Q: What does HSE give for In2SbAs in P-4m2?
A: The calculated minimum direct energy gap is 0.14 eV and the calculated energy gap including spin-orbit interaction is 0.00 eV.
Experiment gives InAs0.50Sb0.50 (alloy, zinc blende, F-43m) a band gap of 0.11 eV (film, 5 K, magneto-infrared transmission).

Q: What does r2SCAN+U+rVV10 give for RbLiFe₂Cl₈ in C2/m?
A: The average spin moment per Fe atom including induced moments is 5 Bohr magnetons.

Task: estimate the r²SCAN result for Li4Al3Si3O12Cl in P-43n.
Answer: real part of the refractive index 1.537

Task: estimate the GGA-PBEsol result for ScV2B6 in P6/mmm (P6/mmm order with 42% unlike pairs).
Answer: E_f -0.86 eV per atom

Task: estimate the r²SCAN result for CaAgSn₃ in Cm.
Answer: Bader volume averaged over Ca sites 16.9 Å3, Bader volume averaged over Ag sites 25.6 Å3 and Bader volume averaged over Sn sites 31.5 Å3

Q: What does r2SCAN+rVV10 give for Sr₂ScO₃Br in P4/nmm?
A: The pressure derivative of the band gap is 62.3 meV/GPa, the calculated volume deformation potential of the band gap a_V is -3.47 eV, the calculated hydrostatic deformation potential of the lowest direct gap (dE/d ln V) is -2.87 eV and the inverse volume compressibility is 55.8 GPa.

Q: What does r²SCAN give for MgPd2Zn2 in P4/mbm?
A: The unscreened Drude ħω_p is 6.47 eV, the lowest bare plasma energy over all polarisations is 5.88 eV, the lowest plasmon energy is 10.30 eV, the −ε_1/ε_2 at 633 nm is 0.59, the solar-weighted absorptance of an optically thick sample is 32 % and the visible transmittance T_vis at a film thickness of 10 nm is 31 %.

Q: What does r²SCAN give for Ti₃Mo in Fm-3m?
A: The 3d orbital population per Ti atom (occupied states) is 2.9, the occupied Ti 3d band center relative to the Fermi level is -1.31 eV, the 4d orbital population per Mo atom (occupied states) is 5.6 and the occupied Mo 4d band center relative to the Fermi level is -1.62 eV.

Q: What does r2SCAN+rVV10 with HSE06 band edges give for Se on the Zn site (Se_Zn) in ordered Mg₀.₅Zn₀.₅Se in Pmn2₁?
A: The emission linewidth at 300 K for hole capture by the -1 charge state is 0.52 eV.

Q: What does r²SCAN give for BaSrZnWO6 in F-43m (remark: has imaginary modes)?
A: The ion-clamped dielectric constant is 4.47, the real part of the refractive index is 2.11, the linear birefringence is 0.000, the sub-bandgap reflectance is 0.128, the α_e is 16.6 Å³ per formula unit and the frequency of the highest polar LO mode is 734 cm^-1.

Q: What does r²SCAN give for Y₂Ag₄Al₃ in Fmmm?
A: The Bader volume averaged over Y sites is 15.9 Å3, the Bader volume averaged over Ag sites is 22.7 Å3 and the Bader volume averaged over Al sites is 16.4 Å3.

Task: estimate the GGA-PBEsol result for sodium metatantalate in Cmcm.
Answer: V/N 11.8 A^3/atom
In the lab, NaTaO3 (Pnma) shows a volume of 12.54 Å³/atom (diffraction).

Q: What does r²SCAN give for Sc2Zn16Ga in R3m?
A: The elastic constant C11 is 171 GPa, the elastic constant C12 is 61.9 GPa, the elastic constant C13 is 54.0 GPa, the elastic constant C33 is 193 GPa, the elastic constant C44 is 62.6 GPa and the elastic constant C14 is -0.5 GPa.

Task: estimate the GGA-PBEsol result for Rb₂AgNbO₄ in I-42m (remark: without LO-TO splitting).
Answer: highest-frequency Γ mode without LO–TO splitting 789 cm^-1

Q: What does r²SCAN give for TiIr2Al8 in Immm?
A: The elastic constant C44 is 96.8 GPa, the elastic constant C55 is 120 GPa and the elastic constant C66 is 102 GPa.

Task: estimate the r2SCAN+rVV10 with HSE06 band edges result for P63/mmc BN(0001) on Pnma TaVO5(100).
Answer: valence band discontinuity ΔE_v (positive if higher in BN) 2.49 eV and conduction band discontinuity ΔE_c (positive if higher in BN) 4.51 eV

Q: What does r2SCAN+rVV10 give for SnPS₃ in R-3?
A: The calculated energy gap is 1.66 eV.

Q: What does r2SCAN+rVV10 give for B2O2S in C2?
A: The density is 2.07 g/cm3, the energy relative to competing phases is 47 meV per atom and the cohesive energy E_c is 6.11 eV per atom.

Q: What does r2SCAN+U give for Zn8Fe4SbO4(PO4)7 in P1 (remark: the magnetic order is undecided)?
A: The largest atomic magnetic moment is 3.52 Bohr magnetons, the μ_0M is 0.29 T and the energy of the lowest non-ferromagnetic order relative to the ferromagnetic state is 0.0 meV per magnetic atom.

Q: What does r²SCAN give for ScHf₅ in P-62m?
A: The zz component of the Sc electric-field-gradient tensor in its principal axis system is 2.37 ×10²¹ V/m², the (V_xx − V_yy)/V_zz at the Sc site is 0.00, the modulus of the scandium nuclear quadrupole coupling e²Qq/h is 12.6 MHz and the highest NQR transition frequency for Sc is 2.70 MHz.

Task: estimate the r²SCAN result for Ca₂Pd₄CuGa₃ in P-4m2.
Answer: color coordinate L* 84, a* (CIELAB colour) 1, CIELAB yellow-blue coordinate b* 10 and C*_ab 10

Task: estimate the r2SCAN+rVV10 result for TaP(101) (I4₁md) with a Na(110) (Im-3m) overlayer, coincidence cell 2.
Answer: work of interfacial separation 1.82 J/m^2, shortest nearest-neighbour distance across the interface 2.70 Å and contact potential difference Φ(Na) − Φ(TaP) -2.67 eV

Q: What does HSE give for Mo₃PtGeSi₃ in P4mm?
A: The density of states within about 0.2 eV of the Fermi energy is 0.488 states/eV per atom.

Q: What does r2SCAN+rVV10 give for Cs₃KSb₂O₅ in Cm?
A: The energy above the ground-state hull is 19 meV per atom, the cohesive energy E_c is 3.79 eV per atom, the density is 4.57 g/cm3 and the E_form (SOC) is -1.685 eV per atom.

Task: estimate the r2SCAN with HSE06 band edges result for F on N's site in Ba3NF3 in P21/m (remark: further charges may be stable).
Answer: number of unpaired spins in charge state +2 0.00 and number of unpaired spins in charge state +1 1

Q: What does r²SCAN give for NiPd₆Ga₂ in Fmmm?
A: The shear elastic modulus is 54 GPa and the tensile modulus is 146 GPa.

Task: estimate the r²SCAN result for half-Heusler NbCoSb in F-43m.
Answer: magnetic moment 0.33 μB/atom

Task: estimate the r2SCAN+rVV10 result for NbNi₂Si₂ in I4/mmm.
Answer: V/N 12.7 A^3/atom

Task: estimate the r2SCAN+rVV10 with HSE06 band edges result for PbZrO₃(001) (Pbam) covered by LaOCl(001) (P4/nmm).
Answer: valence band discontinuity ΔE_v (positive if higher in LaOCl) -2.53 eV and conduction band discontinuity ΔE_c (positive if higher in LaOCl) -0.466 eV

Q: What does r²SCAN give for LaAuGaAl₂ in Imm2?
A: The unscreened Drude ħω_p is 4.21 eV, the lowest bare plasma energy over all polarisations is 3.99 eV, the lowest plasmon energy is 13.22 eV, the −ε_1/ε_2 at 633 nm is 0.19, the solar-weighted absorptance of an optically thick sample is 40 % and the visible transmittance T_vis at a film thickness of 10 nm is 20 %.

Q: What does r²SCAN give for YBiO₄ in P2/c?
A: The shear elastic modulus is 42.6 GPa, the tensile modulus is 116 GPa, the transverse contraction ratio is 0.36, the density is 7.62 g/cm3, the inverse volume compressibility is 124 GPa and the universal anisotropy index (5G_V/G_R + K_V/K_R − 6) is 3.4.

Task: estimate the r²SCAN result for La₂Pd₃Sn₂ in C2/m.
Answer: La 5d PDOS at E_F (states/eV/La atom) 0.48, La 4f PDOS at E_F (states/eV/La atom) 0.062, Pd 4d PDOS at E_F (states/eV/Pd atom) 0.15, Sn 5s PDOS at E_F (states/eV/Sn atom) 0.025 and Sn 5p PDOS at E_F (states/eV/Sn atom) 0.42